Computed values

Within r2SCAN, tetragonal Cu2InBS4 in I-4, no. 82 is found to have a volume of 17.5 Å³ per atom.
tetragonal ScNpTiO6 (scandium neptunium titanium oxide) in P42nm, no. 102 was studied in r2SCAN, where its volume equals 12.4 Å³ per atom.
When C20H18N4O4 (P-1) is measured, the volume is 9.52 Å³/atom (296 K, diffraction). Within r2SCAN+rVV10, triclinic C20H18N4O4 in P-1, no. 2 is found to have a volume of 8.9 Å³ per atom.
Yb2Zn(SO4)2(TeO3)2 in P-1 was studied in r2SCAN, where its volume equals 14.3 Å³ per atom.
tetragonal Mo2IrGe2 (molybdenum iridium germanide) in P4/mbm, no. 127 was studied in r2SCAN, where its volume equals 15.2 Å³ per atom.
Within r2SCAN+U, rhombohedral K2MnGeF6 in R-3, no. 148 is found to have a volume of 15.6 Å³ per atom.
Within r2SCAN+U, monoclinic Ag6CuF8 (silver copper fluoride) in C2/m, no. 12 is found to have a volume of 14.2 Å³ per atom.
rhombohedral K3AlF6 (potassium aluminum fluoride) in R-3, no. 148 was studied in PBEsol+D3(BJ), where its volume equals 14.9 Å³ per atom.
Within r2SCAN+rVV10, C30H28Cl2N4O2Pt in P-1 is found to have a volume of 9.8 Å³ per atom.
tetragonal La4Sc intermetallic in I4/mmm, no. 139 was studied in r2SCAN, where its volume equals 35.5 Å³ per atom.
monoclinic RbNaPaS3 (rubidium sodium protactinium sulfide) in P21/m, no. 11 was studied in r2SCAN+rVV10, where its volume equals 26.8 Å³ per atom.
tetragonal TiIr2Cu intermetallic in I4/mmm, no. 139 was studied in LDA, where its volume equals 13.4 Å³ per atom.
Within PBEsol, orthorhombic W3VCN in Imm2, no. 44 ((010) biaxial strain, ε = +3%) is found to have a volume of 12.2 Å³ per atom.
rhombohedral Mg2Sn5S5Se2 in R3m, no. 160 was studied in MACE-MPA-0 (machine-learned potential), where its volume equals 23.9 Å³ per atom.
Within r2SCAN, trigonal LiCa2C12As in P-3m1, no. 164 is found to have a volume of 11.6 Å³ per atom.
Within rSCAN, SrLaAu2P2 in P-3m1 is found to have a volume of 23.0 Å³ per atom.
In2AlSb3 in Cm was studied in LDA, where its volume equals 25.0 Å³ per atom.
Within r2SCAN+U, triclinic Ca2Fe3O8 (calcium iron oxide) in P-1, no. 2 is found to have a volume of 12.1 Å³ per atom.
Measurements on C2H2N6O4 (P21/c) at ambient pressure find a volume of 11.47 Å³/atom (293 K, diffraction). Within r2SCAN+rVV10, monoclinic C2H2N6O4 in P21/c, no. 14 (6 GPa) is found to have a volume of 8.8 Å³ per atom.
monoclinic In2Ga2As3P in C2, no. 5 was studied in r2SCAN, where its volume equals 24.8 Å³ per atom.
orthorhombic La3CrC3 (lanthanum chromium carbide) in Cmcm, no. 63 was studied in r2SCAN, where its volume equals 18.9 Å³ per atom.
trigonal CsLiNpBr6 (cesium lithium neptunium bromide) in P-31c, no. 163 was studied in r2SCAN+U, where its volume equals 40.5 Å³ per atom.
rhombohedral Pb3Sn2SeTe4 in R-3m, no. 166 was studied in LDA, where its volume equals 30.4 Å³ per atom.
Within PBEsol, monoclinic Fe3MnNi8 intermetallic in C2/m, no. 12 is found to have a volume of 10.7 Å³ per atom.
Within r2SCAN+D4, trigonal GeSb4Se4 in P-3m1, no. 164 is found to have a volume of 27.9 Å³ per atom.
Experimentally, SrZrO3 (Pnma) has a volume of 13.79 Å³/atom (diffraction). orthorhombic SrZrO3 (strontium zirconium oxide) in Cmcm, no. 63 was studied in r2SCAN, where its volume equals 13.9 Å³ per atom.
Within r2SCAN+rVV10, tetragonal Fe2AlSb (iron aluminum antimonide) in P4mm, no. 99 is found to have a volume of 15.9 Å³ per atom.
Within MACE-MPA-0 (machine-learned potential), orthorhombic FeSn2TaO8 (iron tin tantalum oxide) in Immm, no. 71 (remark: not the ground state) is found to have a volume of 12.1 Å³ per atom.
Within PET-OMAD-S (machine-learned potential), orthorhombic Mg3Hf2TiIr3Ga3 in Imm2, no. 44 ((001) biaxial strain, ε = +1.2%) is found to have a volume of 15.8 Å³ per atom.
Within vdW-DF, hexagonal VWPt6 intermetallic in P-6m2, no. 187 is found to have a volume of 15.9 Å³ per atom.
tetragonal VCr2Mn intermetallic in I4/mmm, no. 139 was studied in r2SCAN, where its volume equals 13.2 Å³ per atom.
Within r2SCAN, orthorhombic KNaCuCl3 (potassium sodium copper chloride) in Cmcm, no. 63 is found to have a volume of 23.6 Å³ per atom.